When C$_{16}$H$_{10}$F$_{10}$KNO (P-1, No. 2) is calculated with r²SCAN+rVV10, the mean atomic volume is 10.8 Å^3/atom.

When cobalt phosphoselenide (Pbca, No. 61) is calculated with r²SCAN + spin-orbit coupling (remark: The undoped crystal's own electrons and holes change the coefficient by 10 μV/K or more up to 10¹⁹ per cm³ at 900 K, and the second set's often at heavier doping and lower temperature too. Those values hang on the gap, and on giving electrons and holes the same relaxation time. r2SCAN usually makes a gap too narrow), the undoped Seebeck coefficient α at 600 K (scattering rate ∝ DOS) is 167 μV K⁻¹ and the undoped Seebeck coefficient α at 900 K (scattering rate ∝ DOS) is 88 μV K⁻¹.

In experiments on Fe3Sn (P63/mmc), the ordered moment is 2.27 μB (single crystal, for Fe, 2 K, SQUID saturation magnetisation per Fe). When Fe3Sn (P63/mmc) is calculated with DFT (PBEsol), the electronic density of states near the Fermi level (within about 0.2 eV) is 0.645 states/eV per atom, the degree of spin polarisation around E$_F$ is -5.71 % and the maximum local spin moment is 2.234 μ_B.

When intermetallic Cu$_5$ZnAl (Cmcm, No. 63) is calculated with DFT (r2SCAN), the CIELAB lightness L* is 88, the CIE 1976 a* coordinate is 0.00, the b* is 19 and the CIELAB chroma C* is 19.

When Pm-3m SrTiO3(100) on P-3m1 La2O2S(01-11) is calculated with r²SCAN+rVV10 with HSE06 band edges, the barrier height for holes going from SrTiO$_3$ to La$_2$O$_2$S is -0.71 eV and the barrier height for electrons going from La$_2$O$_2$S to SrTiO$_3$ is -1.46 eV.

When Ca2CuAl3 (P63/mmc) is calculated with DFT (r2SCAN), the density of states at the Fermi level is 0.31 per eV per atom.

We ran DFT (r2SCAN) on intermetallic SrIn$_6$Ga$_2$ (P4/mmm, No. 123) and found that its plasma energy is 5.84 eV, its Fermi-surface rms average of v$_F$ is 9.14 ×10⁵ m/s, its product of resistivity and mean free path is 14.0 ×10⁻¹⁶ Ω m², its smallest intraband plasma frequency is 5.10 eV, its maximum plasma frequency is 6.18 eV and its resistivity × MFP along the best axis is 12.6 ×10⁻¹⁶ Ω m².

We ran r²SCAN+U on RbCe(SO4)2·H2O (P21/c) and found that its E(VB) − E(VB−1) in the spin channel of the valence-band maximum is 0.00 eV and its splitting between the highest spin-up and highest spin-down valence states is 2.25 eV.

When Si$_2$H$_2$Cl$_4$ (P2$_1$/c, No. 14) (at 6 GPa) is calculated with r²SCAN+rVV10, the longest Cl bond length in the first coordination shell is 2.037 angstrom and the relative volume change is -24.05 %.

When ZnSn$_5$(PO$_4$)$_6$ (R3, No. 146) is calculated with DFT (r2SCAN), the magnetization M is 0.00 μB/atom.

When the copper magnesium chromium selenide CuMgCr$_4$Se$_8$ (F-43m, No. 216) is calculated with DFT (r2SCAN), the local magnetic moment on Cu is -0.17 μ_B and the local magnetic moment on Cr is 2.91 μ_B.

We ran DFT (r2SCAN) on the thallium silver lead fluoride TlAg$_2$PbF$_8$ (P2/m, No. 10) and found that its Curie point is 35 K, its mean-field transition temperature T$_{MF}$ is 102 K, its Weiss temperature is 102 K and its energy span of the magnon dispersion is 210 meV.

When Pnma GdAlO3(001) on Fm-3m K2Se(110), fit 2 is calculated with r²SCAN+rVV10 with HSE06 band edges (remark: 4f levels left out), the barrier height for holes going from GdAlO$_3$ to K$_2$Se is -1.05 eV and the barrier height for electrons going from K$_2$Se to GdAlO$_3$ is 2.83 eV.

When the strontium erbium silver selenide SrErAgSe$_3$ (Cmcm, No. 63) is calculated with r²SCAN+rVV10, the formation energy from the elements is -1.75 eV per atom.

When intermetallic SrCa$_3$Zn (Cm, No. 8) is calculated with DFT (r2SCAN), the density of states at the Fermi level is 0.71 per eV per atom.

When intermetallic WRu$_2$Ir (Amm2, No. 38) is calculated with DFT (r2SCAN), the W 5d projected DOS at the Fermi level (states/eV per W atom) is 0.31, the Ru 4d projected DOS at the Fermi level (states/eV per Ru atom) is 0.75 and the Ir 5d projected DOS at the Fermi level (states/eV per Ir atom) is 0.43.

When CsKZn2P2 (P-3m1) is calculated with DFT (r2SCAN), the mean atomic volume is 26.1 Å^3/atom.

We ran DFT (r2SCAN) on intermetallic Sc$_2$HfFe$_9$ (R-3m, No. 166) and found that its formation energy from the elements is -0.10 eV per atom.

When Cr on Ge's site in BeGeN2 (Pna21) (in equilibrium with the phases into which the crystal would decompose) is calculated with r²SCAN with HSE06 band edges, the formation energy for E$_F$ in the middle of the band gap is 1.13 eV.

When Pb5ThHf4O15 (R3c) is calculated with DFT (r2SCAN), the ρ$_{calc}$ is 9.86 g/cm³, the energy relative to competing phases is 77 meV/atom and the cohesive energy is 6.27 eV per atom.

When Pb$_2$CdO$_2$Cl$_2$ (C2/m, No. 12) (at 300 K) is calculated with r²SCAN+rVV10, the lattice thermal conductivity κ$_L$ is 2.0 W/(m·K), the monoisotopic lattice thermal conductivity is 2.0 W/(m·K), the lattice thermal conductivity at a grain size of 100 nm is 1.5 W/(m·K), the lattice thermal diffusivity is 1.1 mm²/s, the constant-volume heat capacity is 1.77 MJ/(m³ K) and the heat-capacity-weighted anharmonic linewidth (% of frequency) is 4.0.

When rhombohedral KSmS$_2$(0001) on trigonal La$_2$O$_3$(0001) is calculated with r²SCAN+rVV10, the work of separation W$_{sep}$ is 0.304 J m⁻², the shortest film–substrate distance is 2.90 angstrom and the interfacial dipole is -1.08 eV.

When the rubidium titanium bromide RbTiBr$_3$ (P-1, No. 2) is calculated with r²SCAN+U+rVV10, the density of states effective mass for electrons is 8.5 mₑ, the N$_C$ (300 K) is 6.2e+20 cm^-3, the separation between the lowest conduction band and the next one of the same spin is 0.00 eV, the hole eff. mass is 6.5 mₑ, the valence band DOS mass is 12 mₑ and the valence band effective density of states N$_v$ at 300 K is 1e+21 cm^-3.

When a Ga self-interstitial in chalcopyrite silver gallium telluride (in the growth that favours it most) is calculated with r²SCAN+rVV10 with HSE06 band edges, the defect formation energy ΔH$_D$,q (q = +1, E$_F$ = E$_V$) is 1.14 eV, the defect formation energy ΔH$_D$,q (q = 0, E$_F$ = E$_V$) is 2.37 eV and the defect formation energy ΔH$_D$,q (q = -1, E$_F$ = E$_V$) is 3.85 eV.